Calculated properties

formula	space group	case	experiment	functional	remark	result
rhombohedral ScInN₂	R3̄m	at 2 GPa	-	PET-MAD-S 1.6 (machine-learned potential)	-	volume per atom 12 Å³ per atom
hexagonal Ba₄Ta₂O₉	P6₃/m	K on the Ba site (K_Ba), Wyckoff position 4f (1/3, 2/3, 0.13), most favorable growth conditions for the defect	-	r2SCAN with HSE06 band edges	further charges may be stable	defect formation energy at the valence band maximum (q = +1) 0.26 eV; defect formation energy at the valence band maximum (q = 0) 1.32 eV; defect formation energy at the valence band maximum (q = -1) 2.34 eV
LaRu2Sn2	P4/nmm	(001) surface	-	r²SCAN	-	E_surf 1.2 J m⁻²
(111) cubic Mg₂Si surface	Fm3̄m	atoms: as cut	-	HSE06, as a correction to r2SCAN+rVV10	-	surface ionization potential from the HSE06 hybrid functional 3.02 eV; surface HSE06 electron affinity 2.46 eV
tetragonal La₂HfN₂Te₂	I4/mmm	-	-	r²SCAN	-	mean La Bader volume 20.7 Å³; mean Hf Bader volume 11.5 Å³; mean N Bader volume 14.4 Å³; mean Te Bader volume 39.3 Å³
monolayer WSSe (S side down)/Rh (100) interface	-	-	-	r2SCAN+rVV10	-	energy per unit area to separate the interface into unrelaxed slabs 1.48 J m⁻²; interlayer spacing at the contact 2.17 Å; contact work function 5.20 eV; shift of the vacuum level caused by the 2D overlayer -1.12 eV
monoclinic CaAg₂SiSTe₃	Cm	-	-	PBEsol	-	theoretical smallest direct gap 1.213 eV
tetragonal Y₂Ni₂Rh₅Zn	P4/mbm	-	-	r²SCAN	-	DOS at the Fermi level 0.76 per eV per atom
rhombohedral RbTlO₂	R3̄m	300 K	-	r²SCAN	-	a-axis κph within one 100 nm crystallite 3.9 W/mK; phonon thermal conductivity in the b direction inside one 100 nm grain 3.9 W/mK; single-grain lattice thermal conductivity κl (c axis, 100 nm grain) 2.2 W/mK
monoclinic BiSbAs₂	Pm	-	-	HSE06	-	theoretical bandgap energy 0.0 eV
B1 MgO	-	B–Na complex (B_Mg–Na_Mg)	-	HSE06	-	trap level Et − Ev (+1/0) 0.33 eV; trap depth Ec − Et (+1/0) 6.21 eV; trap level Et − Ev (0/−1) 6.35 eV; trap depth Ec − Et (0/−1) 0.20 eV; trap level Et − Ev (−1/−2) 6.43 eV; trap depth Ec − Et (−1/−2) 0.12 eV
Fe3Co	P4/mmm	-	-	r²SCAN	-	unscreened Drude plasma frequency ħω_p 6.32 eV; minimum unscreened ħω_p over polarizations 6.20 eV; lowest plasmon energy ħω_pl 7.06 eV; Q_LSP (−ε′/ε″) at 633 nm 0.04; solar energy absorption of an opaque layer 38 %; luminous transmittance T_lum for a 10 nm thin film 24 %
cubic Zn₂ZrO₄	Fd3̄m	-	-	PBEsol	-	E_f -2.2 eV/atom
delafossite AgInO₂	R3̄m	uniaxial strain ∥ [112̄0]: -3%	-	BLYP	-	frequency of the lowest Γ-point optical mode (negative values denote imaginary frequencies) 80.81 cm^-1
(100) orthorhombic ZrCoSi surface	Pnma	t_film = 9.6 Å	-	r²SCAN	-	DOS near EF (about ±0.2 eV) 0.589 states/eV per atom
monoclinic PdHF₆	C2/m	(001) biaxial strain, ε = +0.75%	-	optB88-vdW	-	volume per atom 12 Å³ per atom
BaAcAlSe4	P21/m	-	-	r2SCAN+rVV10	-	E_f -2.0 eV/atom
K4As3	Cmcm	-	-	r2SCAN+rVV10	-	conduction-band effective mass 0.69 m_e
tetragonal Y₂MnAgC	P4/mmm	-	-	r²SCAN	-	net magnetization 0.0 μB per atom
Cu3InO6	Ia-3	-	-	r²SCAN	-	crystal density 6.15 g/cc; atomisation energy per atom 3.89 eV/atom; electronic DOS g(EF) 0.596 per eV per atom
cubic Rb₂ZrBr₆	Fm3̄m	-	-	HSE06	-	theoretical bandgap energy 3.9 eV
monoclinic Nb₄C₂SeSTe₂	Cm	(100) biaxial strain, ε = +1.5%	-	vdW-DF-C09	-	DOS near EF (about ±0.2 eV) 0.194 states/eV per atom
tetragonal Sr₂GeO₄	I4/mmm	-	-	HSE06	-	theoretical bandgap energy 4.7 eV
orthorhombic Cs₂Zn(N₃)₄	Pca2₁	-	volume = 18.53 Å³/atom (diffraction)	r²SCAN	-	volume per atom 18 Å³ per atom